Calculated properties

Task: estimate the r2SCAN result for IrMo2Ti3 (Cmmm, #65).
Answer: Fermi-level DOS projected onto Ti 3d orbitals (per eV per Ti atom) 0.67, Fermi-level DOS projected onto Mo 4d orbitals (per eV per Mo atom) 0.98 and Fermi-level DOS projected onto Ir 5d orbitals (per eV per Ir atom) 0.21

Task: estimate the r2SCAN+rVV10 with HSE06 band edges result for the Al_Ge defect in chalcopyrite CdGeAs2 (growth conditions most conducive to defect formation).
Answer: formation energy (charge 0, Fermi level at VBM) 0.53 eV and formation energy (charge -1, Fermi level at VBM) 0.54 eV

Task: estimate the r2SCAN+rVV10 result for NaFeSb2O6 (R3) (remark: not the ground state; doubtful: it includes the strain energy of another functional's geometry).
Answer: formation enthalpy -1.6 eV per atom

Task: estimate the r2SCAN+rVV10 and r2SCAN result for SnAu2S3 (Cmc21, #36).
Answer: second-order elastic constant C44 25.5 GPa, second-order elastic constant C55 7.6 GPa and second-order elastic constant C66 7.4 GPa

Q: What does HSE06 give for Al2Pt2LaSc (P-3m1, #164)?
A: The volume per atom is 20 Å3/atom.

Q: What does r2SCAN give for MgCu2F6 (Pnnm, #58)?
A: The shortest Cu–F bond length is 1.88 Å and the shortest Mg–F bond length is 1.97 Å.

Q: What does r2SCAN give for Al6CuLa (P4/mmm, #123) (remark: without LO-TO splitting)?
A: The highest Γ-point phonon frequency is 431 cm^-1.

Task: estimate the r2SCAN result for the La_Sr defect in Sr4GeS5 (I4, #79) (site fraction 1/16) (remark: doubtful: the cells may differ in a second way, such as a distortion that only some of them made, so their differences needn't come from the stated change).
Answer: lattice parameter along the a axis 9.450 Å, unit cell dimension c 5.989 Å and change in cell volume per atom 0.412 %

Task: estimate the r2SCAN+rVV10 result for C4H4CdN10 (Pbcn, #60).
Answer: maximum phonon wavenumber 3597 cm^-1, frequency of the highest longitudinal optical (LO) mode at the Γ point 3596 cm^-1, arithmetic mean of the phonon frequencies 943 cm^-1, Debye temperature Θ_D based on the mean phonon frequency ⟨ω⟩ 1809 K, widest phononic band gap 1559 cm^-1 and energy of zero-point lattice vibrations 175.4 meV per atom

Task: estimate the r2SCAN result for MgCa2TeO6 (C2/m, #12).
Answer: avg. Bader charge (Ca) 1.62 e, avg. Bader charge (Mg) 1.77 e, avg. Bader charge (Te) 3.47 e and avg. Bader charge (O) -1.41 e

Task: estimate the r2SCAN result for chalcopyrite SnZnN2 (under 2.5 GPa).
Answer: volume per atom 13 Å3/atom

Task: estimate the r2SCAN result for Mn2RhPt5 (Pbam).
Answer: electric field gradient (EFG) V_zz at manganese nuclei 0.06 ×10²¹ V/m², absolute value of the nuclear quadrupole coupling constant of manganese 0.514 MHz and maximum manganese nuclear quadrupole resonance (NQR) frequency 0.140 MHz

Q: What does r2SCAN+rVV10 give for BiTeI (P3m1, #156) (remark: without LO-TO splitting)?
A: The highest Γ-point phonon frequency is 153 cm^-1.
Measurements on it find a highest zone-centre phonon of 150 cm⁻¹ (trigonal layered ambient-pressure phase, single crystal, polarised Raman spectroscopy).

Task: estimate the r2SCAN result for Os7Er4Ge6 (Im-3m, #229).
Answer: Drude plasma frequency 2.58 eV, root mean square (RMS) electron velocity on the Fermi surface 2.33 ×10⁵ m/s and λ × ρ_0 19.1 ×10⁻¹⁶ Ω m²

Q: What does HSE06 give for BaGdAgSe3 (Cmcm)?
A: The calculated energy band gap is 2.1 eV.

Task: estimate the r2SCAN result for Ga6CuCa (P4/mmm, #123).
Answer: shear modulus 26.9 GPa, E 71.8 GPa, Poisson's ratio (μ) 0.33, ρ_calc 5.93 g/cm^3, bulk modulus 71.1 GPa and universal anisotropy 0.21

Task: estimate the the study of adsorption in HSE06+D4 (starting from r2SCAN's structures) result for a (100) slab of Zr2S (Pnnm, #58).
Answer: HSE06+D4 adsorption energy of hydrogen -1.57 eV

Task: estimate the HSE06 + spin-orbit coupling result for the Hg0.4375Cd0.125Mg0.4375S/Si0.09375Ge0.90625 interface grown on Ge(110).
Answer: valence band step from Si0.09375Ge0.90625 to Hg0.4375Cd0.125Mg0.4375S -1.60 eV, calculated energy gap of Hg0.4375Cd0.125Mg0.4375S 2.00 eV and calculated energy gap of Si0.09375Ge0.90625 0.749 eV

Q: What does r2SCAN+U+rVV10 give for VF3·2H2O (P21/c, #14) (remark: without LO-TO splitting)?
A: The highest Γ-point phonon frequency is 3488 cm^-1.

Task: estimate the r2SCAN+rVV10 with HSE06 band edges result for the Cd_In defect in InCd2AgS4 (I-42m, #121).
Answer: number of unpaired electrons in the 0 charge state 1 and number of unpaired electrons in the -1 charge state 0.00

Q: What does r2SCAN give for InBiO4 (Cmmm, #65)?
A: The absolute value of the nuclear quadrupole coupling constant of indium is 113 MHz and the maximum indium nuclear quadrupole resonance (NQR) frequency is 18.7 MHz.

Task: estimate the r2SCAN+rVV10 result for BaTe2 (C2/m, #12) (remark: elastically unstable).
Answer: second-order elastic constant C46 -18.0 GPa

Task: estimate the r2SCAN result for ordered Hf0.5Zr0.5Ge2 (Amm2, #38).
Answer: optical reflectivity R at 450 nm 54 %, optical reflectivity R at 550 nm 56 %, optical reflectivity R at 633 nm 57 % and optical reflectivity R at 650 nm 57 %

Q: What does r2SCAN+rVV10 with HSE06 band edges give for the Ta_Cu defect in TaCuRb2Se4 (Fddd, #70) (remark: further charges may be stable)?
A: The zero-phonon line for electron capture in charge state +1 is 1.74 eV, the lattice relaxation energy for electron capture by the +1 charge state is 0.20 eV, the luminescence peak if a centre of charge +1 captures an electron radiatively is 1.53 eV and the emission FWHM at 300 K for electron capture in charge state +1 is 0.24 eV.

Task: estimate the r2SCAN result for Ag3RuSc10 (P63/mmc, #194).
Answer: shortest Sc–Ru bond length 2.58 Å and shortest Sc–Ag bond length 2.86 Å

Q: What does r2SCAN give for a (100) slab of ZnBaO2 (Cmcm, #63) (ZnBaO2 termination above ZnBaO2, from the bulk band edges)?
A: The surface electron affinity is 1.4 eV.

Q: What does r2SCAN with HSE06 band edges give for the H_i defect in CaF2 (Fm-3m, #225)?
A: The emission bandwidth at 300 K for hole capture by a center of charge -1 is 0.87 eV.

Q: What does r2SCAN+rVV10 with HSE06 band edges give for Fm-3m LaTe(100) on top of I-42m Cu2ZnGeS4(001) (remark: this method failed a lab check: a barrier's change between two metals on one substrate)?
A: The E_c − E_F at the interface is 0.71 eV and the E_F − E_v at the interface is 0.95 eV.

Q: What does r2SCAN+rVV10 give for PdSrSb2 (Cmcm, #63)?
A: The calculated band gap including spin-orbit coupling is 0.00 eV.

Q: What does r2SCAN give for Al7Ni2La3 (R-3m, #166)?
A: The occupation n_3p per Al atom is 2.2 and the occupied Al 3p band centre relative to E_F is -2.89 eV.

Task: estimate the r2SCAN result for TaRh5Al4 (P4/mmm).
Answer: avg. Bader charge (Ta) 1.16 e, avg. Bader charge (Rh) -1.91 e and avg. Bader charge (Al) 2.10 e

Q: What does HSE06 give for Pb2Tl3SbS6 (C2/m, #12)?
A: The calculated min. direct gap is 0.89 eV, the calculated band gap including spin-orbit coupling is 0.54 eV and the calculated smallest direct gap including spin–orbit coupling (SOC) is 0.86 eV.